| Crystal | Space group | Case | lab value | Method | Remark | Result |
|---|---|---|---|---|---|---|
| NdB4 (neodymium tetraboride) | P4/mbm | - | a = 7.217, c = 4.102 Å (tetragonal) | r2SCAN+rVV10 | - | cell parameter a 7.229 angstrom; cell parameter along the c axis 4.113 angstrom |
| LiH (lithium hydride) | Fm-3m | - | a = 4.027 Å (diffraction) | r2SCANh | - | cell parameter a 4.002 angstrom |
| HgZn4Te5 | Cm | B substituting for Zn (site 2 of 4), 1 in 12 | - | PBEsol | - | cell parameter a 7.514 angstrom; unit-cell parameter b 4.301 angstrom; cell parameter along the c axis 17.81 angstrom; mean distance between the dopant and its 4 nearest neighbours 2.369 angstrom; ΔV/V (per-atom volumes) -1.744 % |
| Ca2Pt3InAl4 | P-4m2 | substitutional Zn on the In site (Zn_In), 1 in 4 | - | r²SCAN | - | cell parameter a 4.238 angstrom; cell parameter along the c axis 10.77 angstrom; mean distance between the dopant and its 8 nearest neighbours 2.746 angstrom; ΔV/V (per-atom volumes) -1.094 % |
| PdAu3In2 | C2/m | - | - | PBEsol | - | cell parameter a 13.05 angstrom; unit-cell parameter b 3.765 angstrom; cell parameter along the c axis 9.637 angstrom; density 14.12 g/cm³; avg. NN distance rNN 2.794 angstrom; lattice angle β of the conventional cell 112.9 ° |
| CoPd2Ni5 | R3m | substitutional Li on the Ni site (Li_Ni) (site 3 of 5), 5% Li | - | PBEsol | - | cell parameter a 2.565 angstrom; cell parameter along the c axis 49.13 angstrom; mean distance between the dopant and its 12 nearest neighbours 2.519 angstrom; ΔV/V (per-atom volumes) 0.276 % |
| Nb5Mo | Cmmm | -2.4% uniaxial strain along [010] | - | r²SCAN | - | cell parameter a 4.725 angstrom; unit-cell parameter b 13.58 angstrom; cell parameter along the c axis 3.281 angstrom; density 8.839 g/cm³; avg. NN distance rNN 2.771 angstrom; shortest center-to-vertex distance in the Mo coordination polyhedron 2.739 angstrom |
| NbI5 (niobium(V) iodide) | P-1 | - | a = 7.591, b = 10.322, c = 6.977 Å (X-ray diffraction, on the paper's own axes) | MS2 | - | cell parameter a 7.302 angstrom; unit-cell parameter b 7.863 angstrom; cell parameter along the c axis 10.558 angstrom; unit cell angle ∠(b, c) 109.54 °; unit cell parameter beta 91.32 °; unit-cell parameter γ 115.88 ° |
| Rb3AuI2 | Immm | - | - | HSE06 | - | cell parameter a 5.195 angstrom; unit-cell parameter b 7.370 angstrom; cell parameter along the c axis 15.61 angstrom; density 3.931 g/cm³; avg. NN distance rNN 3.650 angstrom |
| Cs2MnF2I4 | I4/mmm | - | - | r²SCAN | doubtful | cell parameter a 7.947 angstrom; cell parameter along the c axis 11.13 angstrom |
| Ca3PdZn8 | C2/m | Cd substituting for Ca (16-fold site), 1 in 9 | - | r²SCAN | - | cell parameter a 9.252 angstrom; unit-cell parameter b 5.338 angstrom; cell parameter along the c axis 9.186 angstrom; mean distance between the dopant and its 16 nearest neighbours 3.196 angstrom; ΔV/V (per-atom volumes) -1.552 % |
| C16H24Cl2N2O4 | P-1 | -1% biaxial strain in the (001) plane | C16H24Cl2N2O4 (P-1): a = 5.124, b = 8.706, c = 10.451 Å (on the paper's own axes) | HSE06+D3 | - | cell parameter a 5.151 angstrom; unit-cell parameter b 8.644 angstrom; cell parameter along the c axis 10.38 angstrom; density 1.521 g/cm³; avg. NN distance rNN 1.149 angstrom; shortest center-to-vertex distance in the O coordination polyhedron 1.239 angstrom |
| CsZnAs | P-6m2 | - | - | HSE06 | - | cell parameter a 4.279 angstrom; cell parameter along the c axis 5.900 angstrom; density 4.850 g/cm³; avg. NN distance rNN 2.929 angstrom; shortest interatomic distance d_min 2.470 angstrom |
| WTi2C2Si | P6_3/mmc | - | - | PBEsol | - | cell parameter a 3.055 angstrom; cell parameter along the c axis 17.46 angstrom; density 7.804 g/cm³; avg. NN distance rNN 2.195 angstrom |
| Bi3FeMo2O12 (bismuth iron molybdate) | C2/c | - | - | B3LYP | - | cell parameter a 17.118 angstrom; unit-cell parameter b 11.946 angstrom; cell parameter along the c axis 5.348 angstrom; unit cell parameter beta 107.49 ° |
| NbReS4 | P-1 | - | - | r2SCAN+D3(BJ) | - | cell parameter a 6.354 angstrom; unit-cell parameter b 6.560 angstrom; cell parameter along the c axis 6.593 angstrom; density 5.932 g/cm³; avg. NN distance rNN 2.386 angstrom; average interlayer spacing 6.045 angstrom |
| Pd2AuTe6 | P-31m | +1.2% biaxial strain in the (0001) plane | - | r²SCAN | - | cell parameter a 7.217 angstrom; cell parameter along the c axis 5.113 angstrom; density 8.464 g/cm³; avg. NN distance rNN 2.752 angstrom; shortest center-to-vertex distance in the Au coordination polyhedron 2.850 angstrom; longest Au–X distance (X = first-shell neighbor) 2.850 angstrom |
| BeCd2S3 | Cmc21 | - | - | r²SCAN | - | cell parameter a 11.75 angstrom; unit-cell parameter b 6.796 angstrom; cell parameter along the c axis 6.311 angstrom; density 4.351 g/cm³; avg. NN distance rNN 2.258 angstrom; mean Be–neighbor distance (4 nearest neighbors) 2.130 angstrom |
| Ba2SH2 | P-3m1 | - | - | HSE06 | - | cell parameter a 4.502 angstrom; cell parameter along the c axis 7.318 angstrom; density 3.992 g/cm³; avg. NN distance rNN 2.803 angstrom; shortest interatomic distance d_min 2.708 angstrom |
| antifluorite dilithium sulfide | Fm-3m | - | a = 5.7 Å (fluorite) | BLYP | - | cell parameter a 5.762 angstrom |
| CH3F2NOS | P-1 | at 2 GPa | CH3F2NOS (P-1): a = 5.22, b = 6.383, c = 7.041 Å (single crystal, 140 K, single-crystal X-ray diffraction, on the paper's own axes) | r2SCAN+D3(BJ) | - | cell parameter a 4.852 angstrom; unit-cell parameter b 6.019 angstrom; cell parameter along the c axis 6.643 angstrom; density 2.172 g/cm³; avg. NN distance rNN 1.308 angstrom; shortest center-to-vertex distance in the O coordination polyhedron 1.414 angstrom |
| Zr5Ge3O | P-31m | Pb substituting for Zr (8-fold site), 1 in 30 | - | r²SCAN | - | cell parameter a 8.030 angstrom; cell parameter along the c axis 5.629 angstrom; mean distance between the dopant and its 8 nearest neighbours 2.893 angstrom; ΔV/V (per-atom volumes) 0.883 % |
| RuB2-type osmium diboride | - | - | a = 4.686, b = 2.873, c = 4.078 Å (orthorhombic OsB2 type, 300 K, Pmmn setting, powder XRD, on the paper's own axes) | r2SCAN0 | - | cell parameter a 2.849 angstrom; unit-cell parameter b 4.662 angstrom; cell parameter along the c axis 4.062 angstrom |
| Mo3SSe5 | Cm | -1.5% biaxial strain in the (001) plane | - | r2SCAN+D3(BJ) | - | cell parameter a 12.83 angstrom; unit-cell parameter b 3.233 angstrom; cell parameter along the c axis 9.937 angstrom; density 6.750 g/cm³; avg. NN distance rNN 2.476 angstrom; shortest center-to-vertex distance in the Mo coordination polyhedron 2.400 angstrom |